DFT (PBEsol) gives LaYO3 (P3m1) (at 6 GPa) a unit-cell parameter a of 3.748 Å, a unit cell dimension c of 5.757 Å, a calculated density of 6.538 g/cc, an average nearest-neighbor distance ⟨dNN⟩ of 2.284 Å, a shortest Y–X distance (X in the first shell) of 2.180 Å and a maximum first-shell bond length around yttrium of 2.210 Å.
In experiments on KZnF3 (cubic perovskite, Pm-3m) at ambient pressure, a = 4.055 Å (X-ray diffraction) and the density is 4.024 g/cm³ (295 K, X-ray density). r2SCAN meta-GGA predicts that perovskite KZnF3 (Pm-3m) (at 3 GPa) has a unit-cell parameter a of 4.008 Å, a calculated density of 4.165 g/cc, an average nearest-neighbor distance ⟨dNN⟩ of 2.170 Å, a shortest F–X distance (X in the first shell) of 2.004 Å, a maximum first-shell bond length around fluorine of 2.004 Å and a volume change of -3.085 %.
Measurements on AgSc (Pm-3m) at ambient pressure find a = 3.412 Å (experimental lattice constant quoted from earlier work). DFT (PBEsol) gives B2 AgSc (pressure: 2.5 GPa) a unit-cell parameter a of 3.354 Å, a calculated density of 6.728 g/cc, an average nearest-neighbor distance ⟨dNN⟩ of 2.904 Å, a shortest Ag–X distance (X in the first shell) of 2.904 Å, a maximum first-shell bond length around silver of 2.904 Å and a volume change of -2.495 %.
When unstrained InTe (I4/mcm) is measured, the density is 6.29 g/cm³ (298 K). When unstrained InTe (cubic rocksalt, Fm-3m) is measured, a = 6.18 Å (300 K, powder X-ray diffraction). DFT (PBEsol) gives InTe (Fm-3m) (-3% biaxial strain in the (111) plane) a unit-cell parameter a of 6.106 Å, a calculated density of 7.091 g/cc, an average nearest-neighbor distance ⟨dNN⟩ of 3.053 Å, a shortest In–X distance (X in the first shell) of 3.053 Å, a maximum first-shell bond length around indium of 3.053 Å and a (111) out-of-plane strain of 3.312 %.
PBE+D3(BJ) predicts that Pb substituting for Bi (site 2 of 3) in nevskite (BiSe) (P-3m1) (1 in 18) has a unit-cell parameter a of 4.187 Å, a unit cell dimension c of 22.87 Å, a mean dopant-site bond length (CN = 6) of 3.041 Å and a relative change in mean atomic volume of -0.266 %.
DFT (PBEsol) gives AgCuAl2 (P3m1) a unit-cell parameter a of 2.850 Å, a unit cell dimension c of 8.508 Å, a calculated density of 6.252 g/cc and an average nearest-neighbor distance ⟨dNN⟩ of 2.623 Å.
In the lab, AlP (F-43m) shows a = 5.451 Å (sphalerite, 298 K) and a density of 2.4 g/cm³ (cubic, 300 K). DFT (PBEsol) gives zincblende AlP a unit-cell parameter a of 5.467 Å, a calculated density of 2.355 g/cc, an average nearest-neighbor distance ⟨dNN⟩ of 2.367 Å, a shortest Al–X distance (X in the first shell) of 2.367 Å and a maximum first-shell bond length around aluminum of 2.367 Å.
DFT (PBE) predicts that tetragonal Al₂CoMn (P4/mmm, tetragonal) has a unit-cell parameter a of 4.118 Å, a unit cell dimension c of 2.866 Å, a calculated density of 5.734 g/cc, an average nearest-neighbor distance ⟨dNN⟩ of 2.509 Å and an average bond length from Al to its 8 closest atoms of 2.509 Å.